Computed values

- C15 YFe2 [Fd-3m, no. 227]: r²SCAN+D3 formation energy per atom 0.03 eV atom⁻¹
- FrEuMo2O8 [P-3m1, no. 164]: r²SCAN+U formation energy per atom -2.35 eV atom⁻¹
- Ni2SnRuO6 [P21/m]: r²SCAN+U+rVV10 cell volume per atom 10.5 Å³ per atom
- Y6Zn5Ga [Cmmm]: r2SCAN gallium 4p occupation number per atom 2.7, occupied Ga 4p band center relative to the Fermi level -1.77 eV
- Ca3ZnP [Pnma, no. 62]: r²SCAN+rVV10 zinc 3d occupation number per atom 10, occupied Zn 3d band centre relative to the VBM -7.01 eV, phosphorus 3p occupation number per atom 5.0, occupied P 3p band centre relative to the VBM -2.34 eV
- TlBaAsO4 [Pnma]: r2SCAN bulk modulus B_0 55 GPa
- Sn3Ge2Si3 [P3m1, no. 156], at 2 GPa: r2SCAN softest optical mode frequency at q = 0 (negative if unstable) 34.38 cm⁻¹
- Hg3CdS4 [I-42m, no. 121], fluorine at the sulfur position: r²SCAN+rVV10 with HSE06 band edges (+1/0) level relative to the valence band maximum 0.82 eV, (+1/0) level's depth below the conduction band minimum 0.00 eV
- germanium(110) on a Ca3SnO(110) substrate: r²SCAN+rVV10 with HSE06 band edges valence band offset of Ge with respect to Ca3SnO -0.31 eV, conduction band offset of Ge with respect to Ca3SnO 0.12 eV
- ZnC4N2H4I2 [P2_1/m, no. 11]: r²SCAN+rVV10 conduction-band effective mass 3.50 m_e
- orthorhombic SiAs2 [Pbam]: r²SCAN+rVV10 elastic stiffness constant C44 6.7 GPa, elastic stiffness constant C55 37.6 GPa, elastic stiffness constant C66 12.7 GPa
- RbNpV2O8 [C2/m]: r²SCAN+U net magnetization 0.17 μB per atom
- Zn2(PO4)(OH) [P-1]: r2SCAN K/G 2.16, P-wave velocity V_P 5.51 km s⁻¹, speed of sound (transverse waves) 2.95 km s⁻¹, average sound velocity 3.29 km s⁻¹, Debye characteristic temperature 443 K, amorphous limit of the lattice thermal conductivity 1.3 W/m·K
- InGaF6 [R-3, no. 148], mobile holes (h⁺): r²SCAN + spin-orbit coupling (remark: The holes are so heavy that they may hop rather than move in bands, which the calculation assumes) Seebeck coefficient S at T = 600 K and doping concentration 1e+18 cm⁻³ 887 μV K⁻¹, Seebeck coefficient S at T = 600 K and doping concentration 1e+19 cm⁻³ 689 μV K⁻¹, Seebeck coefficient S at T = 600 K and doping concentration 1e+20 cm⁻³ 491 μV K⁻¹, Seebeck coefficient S at T = 600 K and doping concentration 1e+21 cm⁻³ 294 μV K⁻¹
- Fe3Ga [Immm, no. 71], +2% uniaxial strain along [010], other dimensions held: SCAN net magnetization 1.92 μB per atom
- AlBNP [Pmm2, no. 25]: CHGNet 0.3.0 (machine-learned potential) (remark: doubtful: it relaxed to a cell whose proportions differ from the given one's by over 8%) softest optical mode frequency at q = 0 (negative if unstable) -567.0 cm⁻¹
- GaAl2N3 [I-4m2, no. 119], -3% biaxial strain in the (001) plane: PBEsol softest optical mode frequency at q = 0 (negative if unstable) 201.9 cm⁻¹, mean κ_lat (T = 300 K) 141.7 W/m·K, in-plane (⊥ c) lattice thermal conductivity at 300 K 167.8 W/m·K, isotropic average of the lattice thermal conductivity tensor at 300 K in the absence of isotopic disorder 149.4 W/m·K
- Cs2Hg3Ge2S8 [P-1, no. 2], electron transport: r²SCAN + spin-orbit coupling (S²σ/τ)_max at T = 300 K subject to abs(S) ≥ 100 μV/K 2.6 ×10¹⁰ W/(m K² s), (S²σ/τ)_max at T = 600 K subject to abs(S) ≥ 100 μV/K 14 ×10¹⁰ W/(m K² s)
- LiSrGa [I4/mmm, no. 139]: r2SCAN V_zz(Li) -0.25 ×10²¹ V/m², EFG asymmetry parameter η at the Li site 0.67, abs(C_Q) for Li 0.239 MHz, highest zero-field quadrupole resonance frequency of the Li nuclei 0.128 MHz, V_zz(Sr) 1.75 ×10²¹ V/m², EFG asymmetry parameter η at the Sr site 0.00
- Au2InTe [P4/mmm, no. 123]: r2SCAN (ρλ)_max (worst transport axis) 11.8 ×10⁻¹⁶ Ω m²
- In2Ga2P3As [R3m, no. 160]: PBEsol softest optical mode frequency at q = 0 (negative if unstable) 38.01 cm⁻¹
- ZrGe on 6H-SiC(0001): r2SCAN interfacial energy per unit area (γ_int) 1.91 J m-2
- Rb3Au3Sb2 [R-3m, no. 166], mobile holes (h⁺): HSE06 + spin-orbit coupling Seebeck coefficient S at T = 600 K and doping concentration 1e+18 cm⁻³ 678 μV K⁻¹, Seebeck coefficient S at T = 600 K and doping concentration 1e+19 cm⁻³ 480 μV K⁻¹, Seebeck coefficient S at T = 600 K and doping concentration 1e+20 cm⁻³ 282 μV K⁻¹, Seebeck coefficient S at T = 600 K and doping concentration 1e+21 cm⁻³ 95 μV K⁻¹
- FeRu2(CO)6Cl6·8H2O [P-1, no. 2]: r²SCAN+U+rVV10 average Bader charge of Fe 1.57 e, average Bader charge of Ru 1.16 e, average Bader charge of H 0.62 e, average Bader charge of C 1.12 e, average Bader charge of O -1.21 e, average Bader charge of Cl -0.60 e
- antimony selenide (100) on an AlInP2(100) [zincblende (110)] substrate: r²SCAN+rVV10 with HSE06 band edges valence band offset of Sb2Se3 with respect to AlInP2 -0.23 eV, conduction band offset of Sb2Se3 with respect to AlInP2 -1.08 eV
- Co4Pt3 [Imm2, no. 44]: r2SCAN net magnetization 1.26 μB per atom
- Cu3SiO5 [P2_1/m, no. 11]: r2SCAN density ρ 4.97 g cm⁻³, decomposition energy (negative if stable) 110 meV/atom, atomization energy per atom 4.81 eV atom⁻¹
- LiSr2Fe2N3 [C2/c, no. 15]: r2SCAN net magnetization 0.00 μB per atom
- Gd2Fe12P7 [Pm, no. 6]: r2SCAN net magnetization 0.45 μB per atom
- AlN [F-43m, no. 216], at 16 GPa: r2SCAN cell volume per atom 9.7 Å³ per atom; vs experiment: AlN (P63mc) at ambient pressure: volume 10.43 Å³/atom (diffraction)
- SrCoRuO5 [P2_1/c, no. 14]: r²SCAN+U bulk modulus B_0 101 GPa
- U2Co2Al [P4/mbm, no. 127]: r2SCAN cell volume per atom 17.2 Å³ per atom